Hf6C5 (R-3m) by r²SCAN+SOC → density of states within about 0.4 eV of the Fermi energy 0.401 states/eV per atom
Cs2Hg3S4 (Ibam), on the r2SCAN+rVV10 structure by r²SCAN0 → calculated electronic band gap 3.83 eV; vs expt.: optical gap 2.8 eV (roughly, at an unstated temperature)
Ti2GeSi2 (Immm) by HSEsol → calculated electronic band gap 0.00 eV
PtGe on ZnS(110) by r²SCAN with HSE06 band edges (remark: this method failed a lab check: a barrier's change between two contacts on one III–V crystal; this method failed a lab check: a barrier's change between two nitrides or other such compounds on Si or Ge) → n-type barrier height 1.57 eV, p-type barrier height 1.78 eV
Sr2CuAg (P21/m) by r²SCAN → atomic volume 29.9 A^3/atom
Ni15Al4Sb (P4/mmm) by r²SCAN → electronic DOS at the Fermi energy 0.53 per eV per atom
LaCuGe3 (P2/m) by r²SCAN → La 5d PDOS at EF (states/eV/La atom) 0.28, La 4f PDOS at EF (states/eV/La atom) 0.079, Cu 3d PDOS at EF (states/eV/Cu atom) 0.064, Ge 4s PDOS at EF (states/eV/Ge atom) 0.040, Ge 4p PDOS at EF (states/eV/Ge atom) 0.16
ordered Sn0.5Si0.3Ge0.2 (Cm) by r²SCAN → atomic volume 27.7 A^3/atom
cerium(III) nitride (CeN) (Fm-3m) by vdW-DF-cx → calculated electronic band gap 0.00 eV; vs expt.: band gap 0 eV (a metal, no gap)
LaMo2O6 (P21) by r²SCAN+U → electron DOS mass mde 23 m0, effective density of states at the conduction band edge at room temperature 2.8e+21 cm^-3, energy of the next same-spin conduction band above the lowest conduction band 0.00 eV, effective hole mass 6.3 m0, valence-band density-of-states effective mass 5.9 m0, hole effective density of states (Nv) at room temperature 3.6e+20 cm^-3
rhombohedral perovskite lanthanum orthochromite, T = 600 K by r²SCAN+U → median mean free path Λ of thermal energy carriers 1.3 nm, median group velocity vg of the heat carriers 2.6 km/s, median phonon lifetime (heat-carrying modes) 0.55 ps
Bi2GeSe4 (R3m) by r²SCAN + SOC (remark: The undoped crystal's own electrons and holes change the coefficient by 10 μV/K or more up to 10¹⁹ per cm³ at 300 K, up to 10²⁰ at 600 K and up to 10²⁰ at 900 K, and the second set's often at heavier doping and lower temperature too. Those values, of which some even have their sign reversed, hang on the overlap, and on giving electrons and holes the same relaxation time. r2SCAN can close a real gap. HSE06 gives these bands a gap of 0.03 eV) → thermoelectric power of the undoped crystal parallel to the a axis at room temperature 21 μV K⁻¹, thermoelectric power of the undoped crystal parallel to the a axis at 600 K 3 μV K⁻¹, thermoelectric power of the undoped crystal parallel to the a axis at 900 K -20 μV K⁻¹, undoped c-axis Seebeck coefficient at room temperature 130 μV K⁻¹, undoped c-axis Seebeck coefficient at 600 K 131 μV K⁻¹, undoped c-axis Seebeck coefficient at 900 K 77 μV K⁻¹
Ba2S3 (I41md), holes by HSE06 + SOC → peak thermoelectric power factor per relaxation time at room temperature 14 ×10¹⁰ W/(m K² s), peak thermoelectric power factor per relaxation time at 600 K 23 ×10¹⁰ W/(m K² s), peak thermoelectric power factor per relaxation time at 900 K 26 ×10¹⁰ W/(m K² s)
W5Mo4 (I4/mmm), +3% axial strain in the [110] direction by r²SCAN → strain averaged over the two transverse directions -0.813 %
VCr2B4 (Immm) by r²SCAN → atomic volume 8.0 A^3/atom
wurtzite gallium mononitride, missing Ga atom adjacent to a B-for-Ga substitution by HSE (remark: B_Ga–v_Ga can rearrange into a lower defect; another spin is within 0.1 eV) → total spin moment for q = +1 0 Bohr magnetons, total spin moment for q = 0 3 Bohr magnetons